Q: What does hybrid DFT (HSE06) give for orthorhombic CaO₃Zr [#62]?
A: The calculated smallest direct band-gap energy Eg,dir is 5.68 eV, the mass per unit volume is 4.63 g/cm³ and the signed distance to the hull of all other phases (positive above) is -20 meV atom⁻¹.
As measured, it has a density of 4.621 g/cm³ (perovskite type, X-ray cell volume).

Task: estimate the r2SCAN+rVV10 result for Br₄RbTl [#88].
Answer: calculated smallest direct band-gap energy Eg,dir 2.12 eV

Task: estimate the r2SCAN+rVV10 result for ClFGd [#160].
Answer: calculated smallest direct band-gap energy Eg,dir 0.98 eV

Task: estimate the hybrid DFT (HSE06) result for O₆Sr₂TaW [#87].
Answer: calculated smallest direct band-gap energy Eg,dir 1.13 eV

Task: estimate the hybrid DFT (HSE06) result for LuO₆Sr₂Ta [#148].
Answer: calculated smallest direct band-gap energy Eg,dir 5.48 eV, mass per unit volume 7.53 g/cm³ and signed distance to the hull of all other phases (positive above) 8 meV atom⁻¹

Q: What does DFT (r2SCAN) give for F₃Mo [#139]?
A: The calculated smallest direct band-gap energy Eg,dir is 2.41 eV.

Task: estimate the vdW-DF-cx result for Br₁₄Ca₅Ge₅H₂ [#156].
Answer: calculated smallest direct band-gap energy Eg,dir 0.35 eV

Task: estimate the hybrid DFT (HSE06) result for K3Ta3O6(BO3)2 [P-62m].
Answer: calculated smallest direct band-gap energy Eg,dir 4.39 eV
Experiment gives it a band gap of 4.2 eV (powder).

Q: What does r2SCAN+U+rVV10 give for Cl₂Mn [#60]?
A: The calculated smallest direct band-gap energy Eg,dir is 4.29 eV.

Q: What does DFT (r2SCAN) give for BH₄Li [#9] (NM calculation)?
A: The calculated smallest direct band-gap energy Eg,dir is 7.57 eV.

Task: estimate the hybrid DFT (HSE06) result for Cl₄ORbTa [#5].
Answer: calculated smallest direct band-gap energy Eg,dir 4.35 eV and calculated electronic band gap Eg with SOC included 4.19 eV

Task: estimate the DFT (r2SCAN) result for AgLaO₆Ti₂ [#155].
Answer: calculated smallest direct band-gap energy Eg,dir 1.82 eV

Q: What does hybrid DFT (HSE06) give for BaSbO3Se [R-3]?
A: The calculated smallest direct band-gap energy Eg,dir is 2.25 eV.

Q: What does r2SCAN+rVV10 give for O₄SSn [#15]?
A: The calculated smallest direct band-gap energy Eg,dir is 4.05 eV.

Task: estimate the hybrid DFT (HSE06) result for PaNSe [R-3m].
Answer: calculated smallest direct band-gap energy Eg,dir 2.50 eV

Q: What does DFT (r2SCAN) give for As₃KMn₂Zn₂ [#166]?
A: The calculated smallest direct band-gap energy Eg,dir is 1.33 eV.

Task: estimate the hybrid DFT (HSE06) result for Cs₂GaH₄Tl [#38].
Answer: calculated smallest direct band-gap energy Eg,dir 1.12 eV

Task: estimate the hybrid DFT (HSE06) result for ScMoO4 [P-1].
Answer: calculated smallest direct band-gap energy Eg,dir 1.90 eV

Q: What does hybrid DFT (HSE06) give for YTiNbO6 [Cm]?
A: The calculated smallest direct band-gap energy Eg,dir is 5.09 eV.

Q: What does hybrid DFT (HSE06) give for HgLi₂SiTe₄ [#121]?
A: The calculated smallest direct band-gap energy Eg,dir is 1.57 eV.

Task: estimate the r2SCAN+rVV10 result for BaO₇UW [#63].
Answer: calculated smallest direct band-gap energy Eg,dir 2.19 eV

Q: What does DFT (r2SCAN) give for Cs2CuF6 [I4/mmm]?
A: The calculated smallest direct band-gap energy Eg,dir is 0.31 eV.

Q: What does r2SCAN+rVV10 give for CdO₄PRb [#173]?
A: The calculated smallest direct band-gap energy Eg,dir is 3.65 eV.

Q: What does hybrid DFT (HSE06) give for AsF₆Na [#87]?
A: The calculated smallest direct band-gap energy Eg,dir is 8.16 eV.